Calculated properties

Within PBEsol, chalcopyrite-type ZnSiP2 (-1% strain applied along the [110] axis) (remark: without LO-TO splitting) is found to have an ω_max(Γ) of 486 cm^-1. As measured, unstrained ZnSiP2 (I-42d) has a highest zone-centre phonon of 494 cm⁻¹ (optical phonon spectroscopy).
Na2MnTiS4 (P2/m, #10) was studied in r2SCAN (remark: without LO-TO splitting), where its ω_max(Γ) equals 334 cm^-1.
Within PET-OMat-S (machine-learned potential), LaInSi (P63/mmc) (remark: without LO-TO splitting) is found to have an ω_max(Γ) of 302 cm^-1.
Ca2LaPt2PdCd3 (Amm2, #38) was studied in PET-OMat-S (machine-learned potential) (remark: without LO-TO splitting), where its ω_max(Γ) equals 176 cm^-1.
VRuAgAu (Pmmm, #47) was studied in r2SCAN (remark: doubtful; without LO-TO splitting), where its ω_max(Γ) equals 217 cm^-1.
Within PET-OMat-S (machine-learned potential), AlB4As5 (R3m, #160) (remark: without LO-TO splitting) is found to have an ω_max(Γ) of 676 cm^-1.
Ta3WMo2 (P4/mmm, #123) was studied in HSE12s (remark: without LO-TO splitting), where its ω_max(Γ) equals 235 cm^-1.
Within r2SCAN, Li2UO4 (I4/mmm, #139) (remark: without LO-TO splitting) is found to have an ω_max(Γ) of 773 cm^-1.
Within PBEsol, monoclinic Ba2BiSbO6 (+2% strain applied along the [100] axis) (remark: without LO-TO splitting) is found to have an ω_max(Γ) of 650 cm^-1.
AgInTe2 (Pna21, #33) was studied in r²SCAN+rVV10 (remark: without LO-TO splitting), where its ω_max(Γ) equals 173 cm^-1. Measurements on AgInTe2 (I-42d) find a highest zone-centre phonon of 168 cm⁻¹ (far-infrared reflectivity).
Within PBEsol, Sn5GeSi3C (Cm, #8) (remark: without LO-TO splitting) is found to have an ω_max(Γ) of 542 cm^-1.
V2Mo3 (R-3m, #166) was studied in PET-OMat-S (machine-learned potential) (remark: without LO-TO splitting), where its ω_max(Γ) equals 262 cm^-1.
PdIn6Ga2O8 (Fm-3m, #225) was studied in r2SCAN (remark: without LO-TO splitting), where its ω_max(Γ) equals 629 cm^-1.
NiSi2 (Fm-3m, #225) was studied in optB88-vdW (remark: without LO-TO splitting), where its ω_max(Γ) equals 301 cm^-1.
Within r²SCAN+rVV10, RbPrTe4 (P4/nbm, #125) (remark: without LO-TO splitting) is found to have an ω_max(Γ) of 181 cm^-1.
In4NP3 (R3m, #160) (+2% (0001) biaxial strain) was studied in PBEsol (remark: without LO-TO splitting), where its ω_max(Γ) equals 488 cm^-1.
Within PBEsol, RbCa3ZnPAs2 (Pmm2, #25) (remark: without LO-TO splitting) is found to have an ω_max(Γ) of 279 cm^-1.
Sr3Ca3CoCu2Al3 (Cm, #8) (at p = 0.5 GPa) was studied in PBEsol (remark: without LO-TO splitting), where its ω_max(Γ) equals 308 cm^-1.
Within HSE06, Ta3Pd (Cmmm, #65) (remark: without LO-TO splitting) is found to have an ω_max(Γ) of 178 cm^-1.
Within PBEsol, RbKLiP (P63mc, #186) (remark: without LO-TO splitting) is found to have an ω_max(Γ) of 292 cm^-1.
Na(H3PO4)(HSO4) (P21, #4) was studied in r²SCAN+rVV10 (remark: without LO-TO splitting), where its ω_max(Γ) equals 3151 cm^-1.
Ca2Ta2O7 (C2/m) was studied in r2SCAN (remark: without LO-TO splitting), where its ω_max(Γ) equals 905 cm^-1.
Within PBEsol, Li2HgI4 (P-42m) (remark: without LO-TO splitting) is found to have an ω_max(Γ) of 321 cm^-1.
Within r2SCAN, Sc2InGaO6 (P-3m1) (remark: without LO-TO splitting) is found to have an ω_max(Γ) of 668 cm^-1.